Simulation summary

| Formula | Symmetry | System | Method | Result | experimental value |
|---|---|---|---|---|---|
| orthorhombic intermetallic TiRuAuPt | Pmmm, no. 47 | using the TiRuIrPt cell parameters | DFT-r2SCAN | DOS within ~0.2 eV of E_F 0.629 states/eV per atom; mean Fermi speed 3.562 10⁵ m/s; intraband plasma frequency ω_p (isotropic average) 4.349 eV; product of resistivity and electron mean free path, averaged over directions 11.21 10⁻¹⁶ Ω m² | - |
| monoclinic KPb2BiCl8 (potassium lead bismuth chloride) | P2/m, no. 10 | - | r²SCAN with spin–orbit coupling | spin-splitting energy ΔE (VB) 0.00 meV; valence-band spin-splitting coefficient α 0.00 eV Å; CB spin splitting 0.00 meV; conduction-band spin-splitting constant α 0.00 eV Å | - |
| tetragonal intermetallic Sr4LaZn5 | P4/mmm, no. 123 | - | DFT-r2SCAN | plasma frequency 3.98 eV; v_F,rms 5.15 ×10⁵ m/s; ρ_0λ product 17.1 ×10⁻¹⁶ Ω m²; ω_p,min 3.24 eV; maximum plasma frequency 4.30 eV; electrical resistivity times electron mean free path (ρ·λ) for transport along the best axis 14.7 ×10⁻¹⁶ Ω m² | - |
| trigonal BeSe (beryllium selenide) | P-3m1, no. 164 | - | r²SCAN+rVV10 | bulk modulus B_0 36 GPa | BeSe (zinc blende (B3), F-43m): bulk modulus = 92.2 GPa (powder, 300 K) |